Gd2Sn0.5Ru1.5O7 (space group Fd-3m), disordered solid solution; DFT (r2SCAN); enthalpy of mixing 9.3 meV atom⁻¹; mixing enthalpy interaction parameter 0.272 eV per shared site; mass per unit volume 7.76 g cm⁻³; relative volume of mixing ΔV_mix/V_Vegard 0.1 %
orthorhombic FeMnP; r2SCAN+DMFT at 600 K with no U on the anions and a fixed double counting, paramagnetic, from the conductivity under 0.5 eV; ħω_p (DMFT, σ(ω) integrated from 0 to 0.5 eV) 3.27 eV
molybdenum mononitride (space group Pnma), NSP calculation; DFT (r2SCAN); incompressibility 350 GPa [expt.: MoN (P63mc): bulk modulus 345 GPa (powder, synchrotron X-ray diffraction in a diamond anvil cell)]
a-Ge17Sb51Se26Te6; r2SCAN+rVV10 (remark: a learned potential made the glass); specific heat capacity in the harmonic approximation at 100 K 0.189 J/g·K; specific heat capacity in the harmonic approximation at 150 K 0.215 J/g·K; specific heat capacity in the harmonic approximation at 200 K 0.226 J/g·K; specific heat capacity in the harmonic approximation at 250 K 0.232 J/g·K; specific heat capacity in the harmonic approximation at 300 K 0.235 J/g·K; specific heat capacity in the harmonic approximation at 400 K 0.238 J/g·K
low-temperature covellite (copper(II) sulfide); r2SCAN+SOC (remark: The undoped crystal's own electrons and holes change the coefficient by 10 μV/K or more up to 10²¹ per cm³ at 300 K, up to 10²¹ at 600 K and up to 10²¹ at 900 K, and the second set's often at heavier doping and lower temperature too. Those values hang on the overlap, and on giving electrons and holes the same relaxation time. r2SCAN can close a real gap. HSE06 gives these bands no gap); undoped electrical conductivity over relaxation time at 300 K 230 ×10¹⁸ per Ω m s; undoped electrical conductivity over relaxation time at 600 K 230 ×10¹⁸ per Ω m s; undoped electrical conductivity over relaxation time at 900 K 230 ×10¹⁸ per Ω m s
Rb2Ti6O13 (space group C2/m); DFT (r2SCAN) (remark: without LO-TO splitting); ω_max(Γ) 901 cm⁻¹
CaSnTe2 (space group P4/mmm); SOGGA11; formation enthalpy -1.07 eV atom⁻¹
C12H10Cl2HgN2O4 (space group P-1), at 2 GPa; DD-PBE0; calculated minimum direct band gap 4.408 eV